{"formula": "NbW3", "sg": "Immm", "xc": "HSE06", "theoretical energy gap [eV]": 0.00}
{"formula": "GeSi3", "sg": "Pmma", "case": "+2% uniaxial strain along [100], other dimensions held", "xc": "CAM-B3LYP", "theoretical energy gap [eV]": 3.62}
{"formula": "MnOs6Ga", "sg": "P-6m2", "case": "on the lattice of MnNi6Ga", "xc": "HISS", "theoretical energy gap [eV]": 0.00}
{"formula": "Ga2GeS", "sg": "I-42d", "xc": "HSE06", "theoretical energy gap [eV]": 1.57}
{"formula": "CuCo6Pd", "sg": "Amm2", "xc": "PBEsol+DMFT", "theoretical energy gap [eV]": 0.00}
{"formula": "Sb16Se21S3", "sg": "P-1", "xc": "HSE06+D3", "theoretical energy gap [eV]": 1.42}
{"formula": "GeSiO4", "sg": "I41md", "case": "-2% uniaxial strain along [110]", "xc": "HSE06", "theoretical energy gap [eV]": 5.39}
{"formula": "AgRuO3", "sg": "R-3", "xc": "HSE06", "theoretical energy gap [eV]": 1.61}
{"formula": "ReNi5", "sg": "Cmmm", "xc": "r2SCAN", "theoretical energy gap [eV]": 0.00}
{"formula": "Mg4Rh7As6", "sg": "Im-3m", "xc": "r2SCAN", "theoretical energy gap [eV]": 0.00}
{"formula": "PuPd3C", "sg": "Pm-3m", "xc": "PBEsol+SOC", "theoretical energy gap [eV]": 0.00}
{"formula": "IrIn4S", "sg": "Imma", "xc": "r2SCAN", "theoretical energy gap [eV]": 0.00}
{"formula": "MoMn4Fe3", "sg": "Fmmm", "xc": "r2SCAN", "theoretical energy gap [eV]": 0.00}
{"formula": "PmF3", "sg": "I4/mmm", "xc": "HSE06", "remark": "4f levels left out", "theoretical energy gap [eV]": 7.22}
{"formula": "Ba3MgTaNbO9", "sg": "P3m1", "xc": "DD-r2SCANH with spin-orbit coupling", "theoretical energy gap [eV]": 5.38}
{"formula": "LaRuPdSi2", "sg": "I-4m2", "case": "(100) surface, 12.3 Å film", "xc": "MGGAC", "theoretical energy gap [eV]": 0.00}
{"formula": "MnSnF6", "sg": "P-1", "xc": "N12-SX", "remark": "not the ground state", "theoretical energy gap [eV]": 3.44}
{"formula": "Sr2CAs2ClBr", "sg": "Cm", "case": "-0.5% uniaxial strain along [010]", "xc": "WC", "theoretical energy gap [eV]": 1.06}
{"formula": "W3Se2S4", "sg": "P-6m2", "xc": "HSE06", "theoretical energy gap [eV]": 1.39}
{"formula": "NiGaRhO4", "sg": "P4122", "xc": "HSE06", "theoretical energy gap [eV]": 3.04}
{"formula": "ScCuSi", "sg": "P-62m", "xc": "HSE06", "theoretical energy gap [eV]": 0.00}
{"formula": "TiSnS2Se2", "sg": "Imm2", "case": "on the lattice of ZrSnS2Se2", "xc": "HSE06", "theoretical energy gap [eV]": 0.66}
{"formula": "In2Ga2P3As", "sg": "Cmm2", "case": "on the lattice of In2Ga2P3Sb", "xc": "HSE06", "theoretical energy gap [eV]": 1.07}
{"formula": "In(NH3)3Cl3", "sg": "P-1", "xc": "r2SCAN+rVV10", "theoretical energy gap [eV]": 4.61}
{"formula": "Fr2LiSbCl6", "sg": "Fm-3m", "xc": "r2SCAN+rVV10", "theoretical energy gap [eV]": 3.23}
{"formula": "monoclinic Cu2GeS3", "case": "+1% biaxial strain in the (010) plane", "xc": "EV93", "theoretical energy gap [eV]": 0.41, "expt.": "unstrained Cu2GeS3 (Cc): band gap = 1.59 eV (exciton photoluminescence)"}
{"formula": "SiSn", "sg": "P3m1", "xc": "HSE06", "theoretical energy gap [eV]": 0.89}
{"formula": "CsGdTe4", "sg": "P4/nbm", "xc": "r2SCAN+rVV10", "theoretical energy gap [eV]": 0.48}
{"formula": "Ba4Bi3InO12", "sg": "Im-3m", "xc": "r2SCAN", "theoretical energy gap [eV]": 0.00}
{"formula": "FeCoNi4", "sg": "P21/m", "xc": "r2SCAN", "theoretical energy gap [eV]": 0.00}
{"formula": "V2GaSi", "sg": "P63/mmc", "xc": "r2SCAN+SOC", "theoretical energy gap [eV]": 0.00}
{"formula": "CsRbY2O4", "sg": "P-6m2", "xc": "AM05", "theoretical energy gap [eV]": 3.11}